Calculations on Ni-lizardite (Ni3Si2O5(OH)4) with HSE yield a computed band gap of 4.53 eV.
With HSE, we obtain for AlGa4NP4 (R3m) a computed band gap of 0.92 eV.
Calculations on Ba2CdAsBi (Cmc21) with TASK yield a computed band gap of 0.79 eV.
With HSE, we obtain for CaPd2 (Imma) a computed band gap of 0.00 eV.
With HSE, we obtain for MoO3 (Cmcm) a computed band gap of 2.76 eV. Measurements on MoO3 (α) find a band gap of 3.0 eV (approximate, reported values vary from 2.7 to 3.2 eV).
With HSE, we obtain for Hf2Ti3GeO12 (Pc) a computed band gap of 4.67 eV.
With r²SCAN, we obtain for Hf2CrCo3 (R-3m) a computed band gap of 0.00 eV.
Calculations on ordered Ga0.25Al0.75N (Pm) with HSE yield a computed band gap of 4.93 eV. In experiments on Ga0.25Al0.75N (alloy, wurtzite, P63mc), the band gap is 5.25 eV (film, 300 K, deep-UV photoluminescence).
Calculations on Ca3Au4Al4 (Immm) with r²SCAN yield a computed band gap of 0.00 eV.
With HSE, we obtain for Zr3Rh2AuAl3(10-10) (P-62m) (12.5 Å film) a computed band gap of 0.00 eV.
With M08-SO, we obtain for YBiO4 (C2/c) a computed band gap of 5.15 eV.
With HSEsol, we obtain for PbZrO4 (I41/a) a computed band gap of 3.25 eV.
Calculations on HfSi2O6 (C2/c) with HSE yield a computed band gap of 7.44 eV.
Calculations on terlinguaite (Hg2OCl) with HSE yield a computed band gap of 2.88 eV.
Calculations on 1T-VS2 (P-3m1) (+2.4% uniaxial strain along [11-20]) with PBEsol+DMFT yield a computed band gap of 0.00 eV.
With r²SCAN+rVV10, we obtain for Ca11Zn6Sb12 (C2/m) a computed band gap of 0.32 eV.